Computed values

formula; symmetry; functional; volume [Å³/atom]; measured
K₄Ta₃NbO₁₂; Im3̄m; r²SCAN-L; 12.8; -
LaIr₃B₂; P6/mmm; r2SCAN; 13.9; volume 13.82 Å³/atom (diffraction)
Tl₂BiO₅; C2/c; MACE-MPA-0 (machine-learned potential); 15.7; -
Ga₄SbAs₃; P4̄3m; r²SCAN+rVV10; 23.9; -